Simulation summary

| Formula | Symmetry | Theory | PBEsol minimum phonon frequency ω_min (negative if imaginary, otherwise set to 0) [cm^-1] | Maximum lattice vibrational frequency at the PBEsol level [cm^-1] | Mean vibrational frequency calculated with the PBEsol functional [cm^-1] | Ratio of upper to lower edge frequency of the lowest phonon band gap (PBEsol, 1 if no gap) | Harmonic ZPVE at the GGA-PBEsol level [meV atom⁻¹] | Vibrational entropy at 298 K (PBEsol) [J/(mol K)] | expt. |
|---|---|---|---|---|---|---|---|---|---|
| beta-MnO2 | P42/mnm, tetragonal | PBEsol, harmonic | 0 | 771 | 425 | 1.06 | 78.9 | 41.4 | standard entropy 53.1 J/(mol K) (298.15 K, evaluated compilation) |